compound  symmetry  measured  method  result
ordered Ba0.5Sr0.5HF3  No. 15  -  HSE06  calculated smallest direct gap 9.14 eV; calculated electronic band gap Eg with SOC included 9.12 eV
HgBr2  No. 36  band gap = 3.3 eV, band gap = 3.6 eV (diffuse reflectance)  HSE06  calculated smallest direct gap 3.33 eV; calculated electronic band gap Eg with SOC included 3.25 eV; calculated minimum direct band gap with spin-orbit coupling 3.26 eV
CrGaTeO6  No. 102  -  HSE06  calculated smallest direct gap 3.49 eV
ordered Cd0.5Zn0.5Se  No. 115  Cd0.5Zn0.5Se (alloy, F-43m): band gap = 2.1 eV (experimental value quoted from Adachi's 2009 compilation)  HSE06  calculated smallest direct gap 1.80 eV
GaCdON  No. 29  -  HSE06  calculated smallest direct gap 1.68 eV
SnRb2TeS2  No. 12  -  HSE06  calculated smallest direct gap 2.72 eV; calculated electronic band gap Eg with SOC included 2.42 eV; calculated minimum direct band gap with spin-orbit coupling 2.59 eV
HfAg2Cs2Te4  No. 21  -  HSE06  calculated smallest direct gap 2.56 eV; calculated electronic band gap Eg with SOC included 2.08 eV; calculated minimum direct band gap with spin-orbit coupling 2.53 eV
Ag8Ba2S7  No. 31  -  HSE06  calculated smallest direct gap 2.05 eV; calculated electronic band gap Eg with SOC included 1.93 eV
Y2SeS2  Immm  -  HSE06  calculated smallest direct gap 3.11 eV; calculated electronic band gap Eg with SOC included 2.67 eV
SnIn2ZnO6  No. 73  -  HSE06  calculated smallest direct gap 2.70 eV; calculated electronic band gap Eg with SOC included 2.70 eV; density 6.86 g/cm3; E_hull (compound itself excluded from the hull) 30 meV per atom
BaLuSi4N7  P63mc  -  HSE06  calculated smallest direct gap 4.43 eV; calculated electronic band gap Eg with SOC included 4.24 eV
C4H4CaO6  No. 15  -  r²SCAN+rVV10  calculated smallest direct gap 5.04 eV
SbSeI  No. 11  SbSeI (Pnma): band gap = 1.7 eV (powder, diffuse reflectance)  HSE06  calculated smallest direct gap 1.75 eV; calculated electronic band gap Eg with SOC included 1.27 eV; calculated minimum direct band gap with spin-orbit coupling 1.50 eV
Zn2AgTlAs2Se4S2  No. 23  -  r2SCAN  calculated smallest direct gap 1.65 eV
6H-SiC  No. 186  density = 3.21 g/cm³ (6H); SiC (cubic, F-43m): smallest direct gap = 6.0 eV (300 K)  HSE06  calculated smallest direct gap 4.13 eV; density 3.24 g/cm3; E_hull (compound itself excluded from the hull) -276 meV per atom
ordered SnTe0.2S0.8  No. 36  -  HSEsol  calculated smallest direct gap 1.12 eV; density 5.54 g/cm3; E_hull (compound itself excluded from the hull) 27 meV per atom
CrHg2Cs2Br4  No. 139  -  HSE06  calculated smallest direct gap 2.31 eV; calculated electronic band gap Eg with SOC included 2.20 eV
VOF2  No. 1  -  HSE06  calculated smallest direct gap 2.43 eV
Ni2CuRb3F9  No. 12  -  HSE06  calculated smallest direct gap 4.36 eV
CuRb2Cl2F2  No. 71  -  HSE06  calculated smallest direct gap 3.69 eV
PtCaTeO6  No. 163  -  HSE06  calculated smallest direct gap 4.24 eV; calculated electronic band gap Eg with SOC included 4.11 eV; calculated minimum direct band gap with spin-orbit coupling 4.13 eV
Fe9O10  P-1  -  HSE06  calculated smallest direct gap 1.82 eV; density 5.62 g/cm3; E_hull (compound itself excluded from the hull) 40 meV per atom
OsMg2CaH8  No. 164  -  HSE06  calculated smallest direct gap 4.68 eV; calculated electronic band gap Eg with SOC included 4.10 eV; calculated minimum direct band gap with spin-orbit coupling 4.54 eV
PbVO5P  No. 2  -  HSE06  calculated smallest direct gap 3.01 eV; calculated electronic band gap Eg with SOC included 2.92 eV
SnGaSbO6  No. 102  -  HSE06  calculated smallest direct gap 3.03 eV
hexagonal La2O2S  P-3m1  -  r2SCAN  calculated smallest direct gap 3.57 eV
MnPbTlCl6  No. 1  -  HSE06  calculated smallest direct gap 1.73 eV; calculated electronic band gap Eg with SOC included 1.73 eV
Na2PbI4  Cmmm  -  HSE06  calculated smallest direct gap 3.74 eV; calculated electronic band gap Eg with SOC included 2.92 eV; calculated minimum direct band gap with spin-orbit coupling 3.04 eV
Bi14Te13S8  No. 146  -  HSE06+D3  calculated smallest direct gap 0.52 eV; calculated electronic band gap Eg with SOC included 0.48 eV; density 7.81 g/cm3; E_hull (compound itself excluded from the hull) 3 meV per atom
ZnK2Br4  No. 4  -  HSE06  calculated smallest direct gap 5.03 eV; calculated electronic band gap Eg with SOC included 4.93 eV
C4H20B20Te4  No. 2  -  HSE06  calculated smallest direct gap 3.21 eV; calculated electronic band gap Eg with SOC included 3.10 eV; calculated minimum direct band gap with spin-orbit coupling 3.21 eV
KLaSiC4N8  No. 18  -  HSE06  calculated smallest direct gap 5.29 eV; calculated electronic band gap Eg with SOC included 5.22 eV